Computed values

compound; symmetry; case; method; remark; result; expt.
HfTi3Si2C6; P3m1; -; DFT-r2SCAN; -; lowest zone-centre optic mode frequency (negative when imaginary) 38.62 cm⁻¹; -
Y3Mg3Ag2Al; P-62m; -; DFT-r2SCAN; -; "imaginary dielectric function ε2 (interband only) at 0.5 eV 65; imaginary dielectric function ε2 (interband only) at 0.75 eV 41; imaginary dielectric function ε2 (interband only) at 1 eV 30; imaginary dielectric function ε2 (interband only) at 1.25 eV 27; imaginary dielectric function ε2 (interband only) at 1.5 eV 22; imaginary dielectric function ε2 (interband only) at 2 eV 17"; -
amorphous B67Si33 oxynitride with 50% N; -; -; r2SCAN+rVV10; a learned potential made the glass; "isochoric specific heat capacity from harmonic phonons at 100 K 0.239 J g⁻¹ K⁻¹; isochoric specific heat capacity from harmonic phonons at 150 K 0.397 J g⁻¹ K⁻¹; isochoric specific heat capacity from harmonic phonons at 200 K 0.545 J g⁻¹ K⁻¹; isochoric specific heat capacity from harmonic phonons at 250 K 0.680 J g⁻¹ K⁻¹; isochoric specific heat capacity from harmonic phonons at 300 K 0.800 J g⁻¹ K⁻¹; isochoric specific heat capacity from harmonic phonons at 400 K 0.994 J g⁻¹ K⁻¹"; -
La6In5Sn; Immm; -; DFT-r2SCAN; -; "real part of the dielectric constant at a wavelength of 633 nm -6.3; ε2 at 633 nm 20"; -
MgCdTeSe; R3m; -; HSE06 with spin–orbit coupling; -; "intrinsic Saa(900 K) -205 μV/K; intrinsic Seebeck coefficient along the c axis at 900 K -950 μV/K"; -
KRb3Li4Te4; I4mm; -1% isotropic strain within the (001) plane; DFT-r2SCAN; doubtful; hole effective mass mh* harmonically averaged over directions 0.832 m₀; -
BaHgAsH; P4/nmm; -1.5% biaxial strain in the (001) plane, other dimensions held; DFT-PBEsol; -; "average nearest-neighbor distance ⟨dNN⟩ 2.693 angstrom; smallest first-neighbour distance of hydrogen 2.585 angstrom; distance from H to its farthest first-shell neighbor 2.585 angstrom"; -
α-Y2Si2O7; P-1; interstitial Se; the study of a defect (r2SCAN, against HSE06's band edges); -; "mid-gap defect formation energy in the most favourable chemical-potential limit 4.04 eV; interstitial E_f at EF = Eg/2 (elemental chemical potential) 4.04 eV"; -
Ge3F8; P21/c; negative charge carriers (e⁻); r2SCAN with spin–orbit coupling; -; "S (900 K, doping 1e+18 cm⁻³) -733 μV/K; S (900 K, doping 1e+19 cm⁻³) -535 μV/K; S (900 K, doping 1e+20 cm⁻³) -337 μV/K; S (900 K, doping 1e+21 cm⁻³) -140 μV/K"; -
Ti5Te4(100) on Ba3As2O8(0001); -; -; r2SCAN+rVV10; this method failed a lab check: work of separation; W_sep 0.201 J m-2; -
Ag3AsSe4; Pmn21; Si_As, growth conditions giving the lowest defect formation energy; r2SCAN+rVV10 with HSE06 band edges; -; defect formation energy at mid-gap 0.29 eV; -
DyMg3; Fm-3m; -; DFT-r2SCAN; metallic, and in good metals electrons carry most of the heat; "electronic heat conductivity λe at 300 K by the Wiedemann–Franz–Lorenz law 54 W/m·K; ratio of bulk modulus to shear modulus 1.45; speed of longitudinal sound waves 4.53 km/s; transverse speed of sound 2.71 km/s; average sound velocity 3.00 km/s; Debye temperature 309 K; lower limit of lattice thermal conductivity 0.66 W/m·K"; -
Mg2Pd2In; Immm; -; DFT-r2SCAN; -; "imaginary dielectric function ε2 (interband only) at 3 eV 12; imaginary dielectric function ε2 (interband only) at 5 eV 4.4"; -
BeZn3SeTe3; Amm2; -; MACE-MPA-0+D3(BJ) (machine-learned potential); -; volume 25 Å3/atom; -
ZnBeS2; P3m1; -; DFT-r2SCAN; -; computed min. direct gap 3.81 eV; -
Li2TlMnCl6; P-1; -; r2SCAN+U+rVV10; -; "conduction-band density-of-states effective mass 1.5 m₀; effective density of states in the conduction band at 300 K 4.6e+19 cm^-3; energy of the next same-spin conduction band above the lowest conduction band 4.23 eV; ΔE from CBM to opposite-spin CBM 2.69 eV; effective mass (holes) 1.0 m₀; hole density-of-states effective mass 0.81 m₀"; -
Li4Ni3Sn5O16; P1; -; r2SCAN+U; -; "calculated density 5.73 g/cm3; energy above the lowest-energy combination of other phases 19 meV/atom"; -
wurtzstannite Cu2MnGeS4; -; -; DFT-r2SCAN; -; "elastic constant C44 25.8 GPa; elastic constant C55 25.0 GPa; elastic constant C66 26.8 GPa"; -
a-In0.57Ge0.26Zn0.12Hf0.05O1.595; -; -; r2SCAN+rVV10; a learned potential made the glass; "mass density (ρ) 6.299 g/cm3; E 98.249 GPa; mean number of nearest neighbours around a cation 5.220; mean nearest-neighbour bond distance 2.057 angstrom; energy of formation -1.874 eV per atom"; -
Sr2AgP; R-3m; -; DFT-PBEsol; -; "Hill-averaged shear modulus GH 16.31 GPa; isotropic Young's modulus in the Voigt–Reuss–Hill (VRH) scheme 41.21 GPa; elastic constant C11 58.70 GPa; elastic constant C12 18.06 GPa; elastic constant C13 20.93 GPa"; -
Rb2PbNiCl6; Fm-3m; -; r2SCAN+U+rVV10; -; magnetic moment 0.0 μ_B/atom; -
Bi2WO6; P42/mnm; -; DFT-r2SCAN; "has imaginary modes; without LO-TO splitting"; ω_max(Γ) 806 cm⁻¹; Bi2WO6 (orthorhombic Aurivillius, Pca21): highest zone-centre phonon = 816 cm⁻¹ (powder, 300 K, Raman)
Cr2MnFeAl2; P4mm; -; DFT-r2SCAN; -; "number of electrons in occupied 3d states per Cr atom 5.1; centre of gravity of the occupied Cr 3d states with respect to the Fermi energy -2.28 eV; number of electrons in occupied 3d states per Mn atom 5.6; centre of gravity of the occupied Mn 3d states with respect to the Fermi energy -3.07 eV; number of electrons in occupied 3d states per Fe atom 6.9; centre of gravity of the occupied Fe 3d states with respect to the Fermi energy -2.28 eV"; -
CaRhAg; Imma; -; DFT-r2SCAN; -; "plasma frequency ωp 3.76 eV; root-mean-square Fermi velocity 3.79 ×10⁵ m/s; interconnect figure of merit ρλ 14.5 ×10⁻¹⁶ Ω m²; minimum plasma frequency 3.08 eV; largest principal plasma frequency 4.64 eV; resistivity scaling figure of merit ρλ for the best axis 10.9 ×10⁻¹⁶ Ω m²"; -